Simulation summary

CdGa4As4Se in R3m by DFT (r2SCAN) (remark: signs depend on the cell's orientation) → electrons' part of the Pockels coefficient (r33) -4.70 pm/V, electrons' part of the Pockels coefficient (r22) 3.47 pm/V, electrons' part of the Pockels coefficient (r51) 2.51 pm/V, electrons' part of the Pockels coefficient (r13) 2.45 pm/V
Na3ScSb2Se6 in C2/m by r2SCAN+rVV10 → energy above hull 16 meV/atom, cohesive energy 3.55 eV/atom, density 4.70 g/cm³, formation energy with spin-orbit coupling -1.095 eV/atom
Na2BiSbO4 in C2 by DFT (PBEsol) → mean electron effective mass 0.38 electron masses
TiMnGaC in P-6m2, neutral Mn monovacancy, relative to the pure elements, supercell of 32 atoms by r2SCAN+rVV10 (remark: doubtful: it includes the strain energy of another functional's geometry) → formation energy 2.68 eV
Mg4Pd5Cu in P4/mmm by DFT (r2SCAN) → field gradient Vzz (Cu) 1.52 ×10²¹ V/m², field gradient's asymmetry (Cu) 0.00, quadrupole coupling size (Cu) 8.06 MHz, highest NQR line (Cu) 4.03 MHz
PdBiSn in R3m by PBEsol+DMFT → largest lasting moment of a d shell in the paramagnet 0.000 μB, largest instantaneous moment of a d shell 0.696 μB, mass enhancement of the quasiparticles 1.006
YFe6Ga6(011) slab in Immm, terminated by half a layer of Fe, with 2 Ga beneath by DFT (r2SCAN) → surface energy 1.85 J/m²
InCrSe3 in Cmc21 by r2SCAN+rVV10 → exfoliation energy 20.2 meV/Å², exfoliation energy 51 meV/atom, layer step in vacuum level 0.03 eV, layer thickness between outermost nuclei 7.01 Å
yttrium pentaphosphide in P21/m, holes by r2SCAN + spin-orbit coupling (remark: The undoped crystal's own electrons and holes change the coefficient by 10 μV/K or more up to 10¹⁹ per cm³ at 600 K and up to 10²⁰ at 900 K, and the second set's often at heavier doping and lower temperature too. Those values, of which some even have their sign reversed, hang on the gap, and on giving electrons and holes the same relaxation time. r2SCAN usually makes a gap too narrow. HSE06 gives these bands a gap of 0.70 eV) → Seebeck coefficient at 600 K (doping 1e+19 per cm³) 318 μV/K, Seebeck coefficient at 600 K (doping 1e+20 per cm³) 199 μV/K, Seebeck coefficient at 600 K (doping 1e+21 per cm³) 93 μV/K
cubic Laves phase ThIr2 by DFT (r2SCAN) (remark: metallic, and in good metals electrons carry most of the heat) → bulk over shear modulus 2.73, longitudinal sound speed 4.22 km/s, transverse sound speed 2.09 km/s, mean sound speed 2.35 km/s, Debye temperature 263 K, minimum lattice thermal conductivity 0.66 W/(m K) [experiment: Debye temperature 230 K (calorimetric, T³ term of the low-temperature heat capacity)]
Ca2RhF8 in C2/m by DFT (r2SCAN) → gap slope with pressure -10.9 meV/GPa, computed gap slope with log volume 0.78 eV, computed least direct gap slope with log volume 0.51 eV, log moment slope with log volume 0.05, hydrostatic bulk modulus 71.1 GPa
Al2O3-doped ZrO2 glass (13 mol% Al2O3) by r2SCAN+rVV10 (remark: a learned potential made the glass) → electronic dielectric constant 4.30, static dielectric constant 19.8
Nb15MoO41 in C2 by DFT (r2SCAN) → formation energy -2.79 eV per atom
HfZn8(100) slab in I4/mmm, 8.3 Å thin film by hybrid DFT (HSE06) → computed band gap 0.00 eV
SbS in P-3m1 by HSE06 + spin-orbit coupling → undoped Seebeck coefficient (300 K) -75 μV/K, undoped Seebeck coefficient (600 K) -33 μV/K, undoped Seebeck coefficient (900 K) -18 μV/K
Hf4O(021) slab in Cmce by DFT (r2SCAN) → work function 3.34 eV
Cr2Si5O12 in F222 by r2SCAN+U → largest atomic moment 2.87 μB, magnetisation 0.00 T, lead of parallel spins over the best other order -254 meV per magnetic atom
Fe6GeSi in P4/mmm by DFT (r2SCAN) → unscreened plasma energy of free electrons 6.13 eV, sunlight absorbed by an opaque piece 40 %, daylight through a 10 nm film 24 %, mean interband ε2 from 800 to 2500 nm 15
CdZnTe2 in Cm by HSE06 + spin-orbit coupling → undoped conductivity over relaxation time (best conducting, 900 K) 0.00021 ×10¹⁸ per Ω m s, undoped conductivity over relaxation time (second, 900 K) 0.00021 ×10¹⁸ per Ω m s, undoped conductivity over relaxation time (third, 900 K) 0.00020 ×10¹⁸ per Ω m s
Fe6Ga2C in P4/mmm by DFT (r2SCAN) → volume 11.6 Å³ per atom
Rb2HgTeS in P21/m by hybrid DFT (HSE06) → computed least direct gap 1.74 eV, computed band gap with spin-orbit coupling 1.71 eV, computed least direct gap with spin-orbit coupling 1.71 eV
MgZrTeO6 in P-31c, calculated at 600 K by DFT (r2SCAN) → lattice thermal conductivity (a) 2.6 W/(m K), lattice thermal conductivity (b) 2.6 W/(m K), lattice thermal conductivity (c) 1.7 W/(m K)
ZrPd2Cu in Pmmn by hybrid DFT (HSE06) → computed band gap 0.00 eV
MnSn3S6 in P21/m by DFT (r2SCAN) → elastic constant (C46) -6.7 GPa